Calculated properties

At the r²SCAN level, NaTaN2 (space group R-3m) shows a volume of 11.9 Å³ per atom. At the r2SCAN+rVV10 level, La4BCl4 (space group C2/m, monoclinic) shows a volume of 26.9 Å³ per atom. At the PET-OMat-S (machine-learned potential) level, VNi5 (space group P-62m, hexagonal) shows a volume of 11.0 Å³ per atom. At the HISS+SOC level, Li6As2O6SeS (space group R3, rhombohedral) shows a volume of 14.5 Å³ per atom. At the r²SCAN level, LiNbRhIn (space group F-43m) shows a volume of 15.7 Å³ per atom. At the rev-vdW-DF2 level, TaPbP (space group P4/nmm, tetragonal) shows a volume of 20.5 Å³ per atom. According to r²SCAN, CsCl-type GdAl has a volume of 24.0 Å³ per atom. According to r²SCAN, Ba3SbBO3 (space group P63/mmc, hexagonal) has a volume of 24.8 Å³ per atom. At the r2SCAN+rVV10 level, SmBr3 (space group Cmcm, orthorhombic) shows a volume of 29.1 Å³ per atom. According to r²SCAN, Nb2Co4Al3 (space group P-3m1, trigonal) has a volume of 13.4 Å³ per atom. Experiment gives unstrained Na2Al2As3 (P21/c) a volume of 22.70 Å³/atom (diffraction). According to PBEsol, Na2Al2As3 (space group P21/c, monoclinic) (+2.4% (010) biaxial strain) has a volume of 23.2 Å³ per atom. According to r²SCAN, MgZnSSe (space group P2/m) (at 9 GPa) has a volume of 16.6 Å³ per atom. According to r²SCAN, Lu4CoIr3 (space group Im-3m) has a volume of 18.4 Å³ per atom. According to r2SCAN+U, BaScPuO6 (space group P-31c, trigonal) has a volume of 16.6 Å³ per atom. According to CAM-B3LYP, Li2NaInCl6 (space group R3, rhombohedral) (-2.4% (10-10) biaxial strain) has a volume of 21.8 Å³ per atom. Experimentally, unstrained InN (P63mc) has a volume of 15.39 Å³/atom (diffraction). At the PBEsol level, wurtzite InN (+2.25% (0001) biaxial strain) shows a volume of 15.9 Å³ per atom.